Mg₁₅Y₂Zn₂ (R3̄m)
functional: r²SCAN
formation energy: -0.01 eV/atom

Si2ON2 (Cmc21), Cl on N's site
functional: HSE
transition level above valence band (+2/0): 2.65 eV
transition level below conduction band (+2/0): 3.94 eV
transition level below conduction band (0/-1): 2.41 eV
transition level above valence band (-1/-2): 4.47 eV
transition level below conduction band (-1/-2): 2.11 eV

Fe₃Ni (P4/mmm)
functional: r²SCAN
interband ε2 (0.5 eV): 31
interband ε2 (0.75 eV): 23
interband ε2 (1 eV): 17
interband ε2 (1.25 eV): 21
interband ε2 (1.5 eV): 25
interband ε2 (2 eV): 23

trinickel boride (Ni₃B) (Pnma), (021) surface, no spin
functional: r2SCAN+rVV10
work function: 5.05 eV

manganese(II) metasilicate clinopyroxene
functional: HSEsol
calculated band gap: 4.06 eV

PbPuRb₂Te₄ (P2/m)
functional: r2SCAN+rVV10
volume: 38.8 Å³/atom

CuGaMn₄S₈ (F4̄3m)
functional: r²SCAN
bulk modulus: 84 GPa

WO3 (P212121), at 300 K
functional: r²SCAN
cubic forces at classical thermal displacements percent of harmonic: 13
four phonon percent of heat carrying phonons scattering: 6
tunnelling percent of conductivity: 6

ScP (P63/mmc), started as wurtzite
functional: HSE12s
remark: doubtful: it includes the strain energy of another functional's geometry
energy relative to the NiAs type structure: 125.8 meV/atom

argyrodite-type Ag₈S₆Ti
functional: r²SCAN
formation energy: -0.40 eV/atom

AuGa₂Nb (P4/mmm)
functional: r²SCAN
resistivity times mean free path along worst axis: 19.0 ×10⁻¹⁶ Ω m²

LiNV (F4̄3m)
functional: r²SCAN
density: 4.25 g/cm³
energy above competing phases: 432 meV/atom
cohesive energy: 4.24 eV/atom
states at Fermi level: 0.26 per eV per atom

AgGa₄Ni (P4/mmm), -1% uniaxial strain along [001]
functional: BEEF-vdW
volume: 18.2 Å³/atom

Fe₄Mn₃ (001) surface (I4/mmm)
functional: r²SCAN
surface energy: 1.78 J/m2

KFeRhS3 (P21/m)
functional: r²SCAN
field gradient Vzz (Rh): 1.36 ×10²¹ V/m²
field gradient's asymmetry (Rh): 0.70

K2Co(SeO4)2·2H2O (P-1)
functional: r2SCAN+U
electron mass (at 31° from the normal to the bc plane): 0.58 m_e
electron mass (at 40° from a): 0.59 m_e
electron mass (at 31° from c): 0.70 m_e

PPt₅Ti (P4/mmm), +0.75% shear strain between [110] and [001]
functional: r²SCAN
lowest optical phonon at the zone centre (negative if imaginary): 69.22 cm⁻¹

B₃O₆Sb (201̄) surface (C2)
functional: r2SCAN+rVV10
remark: may be polar
surface energy: 1.05 J/m2

Br₄MnSn (C2/m)
functional: r2SCAN+U+rVV10 shifted to the HSE06 gap
onset of direct absorption at 1 per μm: 3.52 eV
calculated onset above band gap: 0.48 eV
onset of direct absorption at 10 per μm: 3.79 eV
direct absorption at 589 nm: 0.00 per μm
efficiency of an ideal solar cell 0.5 μm thick by direct absorption: 1.1 %

AlHf₃N₂ (P6₃/mmc)
functional: r²SCAN
unscreened plasma energy of free electrons: 2.91 eV
least unscreened plasma energy over polarisations: 2.60 eV
lowest plasmon: 15.92 eV
plasmonic quality −ε1/ε2 at 633 nm: 0.03
sunlight absorbed by an opaque piece: 43 %
daylight through a 10 nm film: 19 %

amorphous silicon scandium magnesium oxide (Sc/(Si+Sc+Mg) = 0.16, Mg/(Si+Sc+Mg) = 0.13)
functional: HSE
remark: a learned potential made the glass
calculated gap with tail states: 5.668 eV

perovskite potassium metatantalate
functional: r²SCAN
remark: without LO-TO splitting
highest zone-center phonon frequency: 531 cm-1
experimental value: highest zone-centre phonon = 543 cm⁻¹ (powder, 300 K, infrared reflectivity)

NbNi₂Si₂ (I4/mmm)
functional: HSE
remark: without LO-TO splitting
highest zone-center phonon frequency: 550 cm-1

Fe6AlGe (P4/mmm)
functional: r2SCAN+rVV10
density of states within about 0.2 eV of the Fermi level: 0.438 states/eV per atom
spin polarisation near the Fermi level: 11.91 %
largest spin moment on one atom: 2.626 μB